- RuCu2Al [F-43m]: HSE12s calculated band gap Eg 0.0 eV
- HgGa2SnP4 [I-4]: DD-r2SCANH with spin-orbit coupling calculated band gap Eg 1.3 eV
- C11H11ClN2O3 [P-1]: hybrid DFT (HSE06) calculated band gap Eg 3.8 eV
- Cd2HgSSe2 [P3m1]: HISS calculated band gap Eg 1.2 eV
- ordered GeSe0.5Te0.5, 2D form, two layers, parallel, Se over Ge: hybrid DFT (HSE06) calculated band gap Eg 0.0 eV
- CsErZnTe3 [Cmcm], on the r2SCAN+rVV10 structure: B3LYP (remark: 4f levels left out) calculated band gap Eg 2.5 eV [measured: band gap 2.12 eV (orthorhombic, approximate)]
- CoPt, (001) film, about 7 Å thick, with Rh for the outermost Pt: DFT (PBEsol) calculated band gap Eg 0.0 eV
- Cs [R-3m]: HISS calculated band gap Eg 0.0 eV [measured: Cs (phase not stated): band gap 0 eV (metallic, no gap)]
- LaSb0.489P0.511 [Fm-3m], random mixed crystal: hybrid DFT (HSE06) calculated band gap Eg 0.0 eV
- C30H24Cl2N8O2 [P-1]: hybrid DFT (HSE06) calculated band gap Eg 3.6 eV
- KNa2HfF8 [P2/m]: hybrid DFT (HSE06) calculated band gap Eg 4.2 eV
- Ba2Cu2O3 [C2/m]: rev-vdW-DF2 calculated band gap Eg 1.8 eV
- SrLu2Ga2OS6 [P312]: DD-RSH-CAM with spin-orbit coupling calculated band gap Eg 3.7 eV
- Hf2SbTe2 [P2_1/m]: hybrid DFT (HSE06) calculated band gap Eg 0.0 eV
- MnRh2Ga [Fm-3m], -1.5% uniaxial strain along [001]: HSEsol calculated band gap Eg 0.0 eV
- CaSn2Cl6 [P4_2/mnm]: r2SCAN+rVV10 calculated band gap Eg 3.1 eV
- Rb4As2S5 [Cm]: hybrid DFT (HSE06) calculated band gap Eg 3.0 eV
- Ca [R-3m]: DFT (r2SCAN) calculated band gap Eg 0.0 eV [measured: Ca (Fm-3m): band gap 0 eV (a metal, no gap)]
- CuAlSiTe4 [I-4], -2% biaxial strain in the (001) plane: M06-HF calculated band gap Eg 6.1 eV
- SrCd2 [Imma]: DFT (r2SCAN) calculated band gap Eg 0.0 eV
- Zn2SnSe4 [I-42m]: DFT-LDA calculated band gap Eg 0.9 eV
- C16H16N2O4 [P-1]: hybrid DFT (HSE06) calculated band gap Eg 3.8 eV
- HfTiZn17 [R3m]: DFT (r2SCAN) calculated band gap Eg 0.0 eV
- Ni3Se4 [Fd-3m]: HSE12s calculated band gap Eg 0.0 eV [measured: Ni3Se4 (C2/m): band gap 0 eV (metallic, no gap)]
- InNbO4 [F-43m]: r2SCANh calculated band gap Eg 5.9 eV
- MoTe2F [R-3m]: BLYP calculated band gap Eg 0.0 eV
- Sr [Im-3m]: DFT (PBEsol) calculated band gap Eg 0.0 eV [measured: Sr (phase not stated): band gap 0 eV (metallic, no gap)]
- LaIrSn3 [I4mm], (100) facet, 7.1 Å film: hybrid DFT (HSE06) calculated band gap Eg 0.0 eV
- InTaO4 [C2/m], on the lattice of InVO4: HSE03 calculated band gap Eg 5.1 eV
- ordered CsCaAs0.25P0.25Sb0.5 [Aem2], at 3 GPa: PBE0 calculated band gap Eg 3.1 eV
- Mg14MnVO16 [Pmmm]: hybrid DFT (HSE06) calculated band gap Eg 3.0 eV
- AmNi2GeP [I4mm]: DFT (r2SCAN) calculated band gap Eg 0.0 eV